composition & method & volume of the unit cell [Å³] \\
\hline
AgFeO2 (P63/mmc, Z = 2) & experiment & 99.14 \\